Formula; Space group; Theory; Remark; Enthalpy of formation [eV atom⁻¹]; measured
La₂O₂S; Pnnm; BLYP; doubtful: it includes the strain energy of another functional's geometry; -3.17; La2O2S (P-3m1): formation enthalpy = -1724 kJ/mol (powder, average of compiled experimental values)
HgCP2; P21/c; DFT (LDA); doubtful: it includes the strain energy of another functional's geometry; 0.71; -
USn; P4/mmm; DFT-PBEsol; -; 0.12; -
TiSnWO₇; Cm; r²SCAN+rVV10; -; -2.39; -
Ca₃HfO₅; P1̄; DFT (r2SCAN); -; -3.40; -
K2CeAcTe4; P2/m; r²SCAN+rVV10; -; -1.71; -
GaSnO2; Pna21; r²SCAN+rVV10; -; -1.45; -
NiMn(CO₃)₂; R3̄; r²SCAN+U; -; -1.68; -
SrB2O4; Cccm; SevenNet-l3i5 (machine-learned potential); -; -2.63; -
Lu₂S₂Te; Immm; DFT (r2SCAN); -; -2.08; -
Co₃Ni₅; Pmm2; DFT (r2SCAN); -; 0.01; -
InBSb₂; R3m; DFT-PBEsol; -; 0.33; -